Computed values

With an optimally tuned hybrid (PBE-based, with a spin-orbit correction), we obtain for orthorhombic indium monobromide (InBr) (Cmcm) a calculated excess of the least direct gap over the band gap, by the optimally tuned hybrid of 0.40 eV. Calculations on Th13Co8Au6Pb13 (R3) with DFT-r2SCAN yield a calculated least direct gap of 0.43 eV. With DFT-r2SCAN, we obtain for Np2F9 (P422) a volume of 12.0 Å³ per atom. With PBE+D3(BJ), we obtain for hexagonal La2O3 (P-3m1) (+1% uniaxial strain along [11-20]) a calculated band gap of 3.86 eV. When unstrained La2O3 (P-3m1) is measured, the band gap is 5.4 eV (single crystal, optical absorption edge). Calculations on CuSbF6 (R-3) with DFT-HSE06 yield a calculated band gap of 0.73 eV. Calculations on tetragonal TlInSe2 (I4/mcm) (temperature: 300, doping: 20) with a relaxation time of 10 fs in r2SCAN yield a peak power factor with electrons at 300 K for 10 fs of 2.9 μW/(cm K²) and a peak power factor with holes at 300 K for 10 fs of 3.6 μW/(cm K²). Calculations on trigonal CaZn₂As₂ (P-3m1) (external pressure of 4 GPa) with WC (remark: doubtful) yield a mean electron mass of 0.29 electron masses. With spin-polarised G₀W₀@r2SCAN, we obtain for orthorhombic iron(III) oxyfluoride (FeOF) (Pmn2₁) (start: r²SCAN) a margin from the conduction edge up to the lowest empty d level by G0W0 from r2SCAN of 0.00 eV.